First-principles data

We ran r²SCAN+U on triclinic cupric tungstate (No. 2) and found that its atomic volume is 11.1 A^3/atom. As measured, CuWO4 (P-1) has a volume of 11.02 Å³/atom (diffraction). We ran HSEsol on AuRuOsSc₃ (No. 139) and found that its atomic volume is 16.8 A^3/atom. When Tl2ZrTe3 (P21/m) is calculated with r²SCAN, the atomic volume is 34.3 A^3/atom. We ran RPBE on YAG (yttrium aluminium garnet) (No. 230) and found that its atomic volume is 11.4 A^3/atom. In the lab, Y3Al5O12 (Ia-3d) shows a volume of 10.83 Å³/atom (diffraction). We ran AM05 on SnSiO₄ (No. 88) and found that its atomic volume is 9.9 A^3/atom. When Pr₂La₂O₄Se₃ (No. 38) is calculated with r²SCAN, the atomic volume is 20.9 A^3/atom. We ran PBE0 on Ni2Si (Pnma) and found that its atomic volume is 10.7 A^3/atom. Experimentally, it has a volume of 10.92 Å³/atom (diffraction). When Hg₄Be₂TeSe₅ (No. 8) is calculated with PBEsol, the atomic volume is 24.9 A^3/atom. We ran r²SCAN+SOC on CdPt₂Mg (No. 139) and found that its atomic volume is 16.3 A^3/atom. When SiSSe (No. 46) (-1% biaxial strain in the (010) plane) is calculated with PET-OMAD-S+D3(BJ) (machine-learned potential) (remark: doubtful: it relaxed to a cell whose proportions differ from the given one's by over 8%), the atomic volume is 23.5 A^3/atom. When TiKS₂ (No. 166) is calculated with PET-MAD-S 1.6 (machine-learned potential), the atomic volume is 20.4 A^3/atom. When Bi₂Ba₄S (No. 139) is calculated with r²SCAN+SOC, the atomic volume is 45.0 A^3/atom. We ran PET-OMat-S (machine-learned potential) on InGa5B2As8 (R3m) and found that its atomic volume is 21.9 A^3/atom. We ran PET-OMAD-S (machine-learned potential) on copper antimony ditelluride (No. 62) and found that its atomic volume is 28.2 A^3/atom. When ZnAgAuPt (No. 99) is calculated with HSE03+SOC, the atomic volume is 15.9 A^3/atom. We ran r²SCAN+rVV10 on C₁₀H₉NO₄ (No. 2) and found that its atomic volume is 9.2 A^3/atom. In experiments on it, the volume is 9.54 Å³/atom (291 K, diffraction). We ran r²SCAN on FeMn₈Ge₇N₁₆ (No. 82) and found that its atomic volume is 11.7 A^3/atom. We ran r²SCAN on V3W13 (Amm2) and found that its atomic volume is 15.4 A^3/atom. When Cd3SSeTe (Imm2) is calculated with LDA, the atomic volume is 28.0 A^3/atom. When GaAlSn₆N₂ (No. 38) is calculated with SevenNet-0 (machine-learned potential) (remark: doubtful: it relaxed to a cell whose proportions differ from the given one's by over 8%), the atomic volume is 21.2 A^3/atom. We ran r²SCAN on SrLa4Mg5 (P4/mmm) and found that its atomic volume is 32.6 A^3/atom. We ran PBEsol on Li₂Cs₂SeTe (No. 99) and found that its atomic volume is 30.9 A^3/atom. We ran HSE06 on NbZr₃Si₄ (No. 6) and found that its atomic volume is 16.9 A^3/atom. When Sr2GeO4 (P21/c) is calculated with r²SCAN, the atomic volume is 14.9 A^3/atom. We ran r²SCAN+rVV10 on CuLiK₂Cl₆ (No. 14) and found that its atomic volume is 23.4 A^3/atom. When CaSrO₂ (No. 123) (at 6 GPa) is calculated with r²SCAN, the atomic volume is 14.9 A^3/atom. We ran r²SCAN on AgLuS₂ (No. 109) and found that its atomic volume is 21.0 A^3/atom. When Hf₅ScHg₃N₅ (No. 156) is calculated with r²SCAN, the atomic volume is 14.8 A^3/atom. When CrNbSe4S (P21/m) is calculated with r²SCAN+rVV10, the atomic volume is 21.0 A^3/atom. When IrMoZr₂ (No. 123) is calculated with r²SCAN, the atomic volume is 18.0 A^3/atom. When Sn₃Ge₂ (No. 74) is calculated with PET-OMAD-S (machine-learned potential), the atomic volume is 29.8 A^3/atom. We ran LDA on Ga₄N₃As (No. 8) and found that its atomic volume is 13.6 A^3/atom.